Simulation summary

r2SCAN meta-GGA gives NbIrB3 (Cmcm) a cell volume per atom of 9.6 A^3/atom.
DFT (PBEsol) predicts that B4As3N (P-43m) has a cell volume per atom of 11.4 A^3/atom.
DFT (PBEsol) gives LiAg2Si (Fm-3m) a cell volume per atom of 14.7 A^3/atom.
r2SCAN meta-GGA gives cubic Laves phase LaAl2 (Fd-3m) a cell volume per atom of 22.4 A^3/atom.
DFT (PBE) gives HfRuPtSi2 (I-4m2) a cell volume per atom of 15.6 A^3/atom.
r2SCAN meta-GGA gives Nb5Pd2B12 (Immm) a cell volume per atom of 9.5 A^3/atom.
PET-MAD-S 1.6 (machine-learned potential) gives famatinite Cu3SbS4 (P = 8 GPa) a cell volume per atom of 17.8 A^3/atom. Measurements on Cu3SbS4 (I-42m) at ambient pressure find a volume of 19.55 Å³/atom (diffraction).
LDA+SOC predicts that LiMgAs (F-43m) (P = 5 GPa) has a cell volume per atom of 17.4 A^3/atom.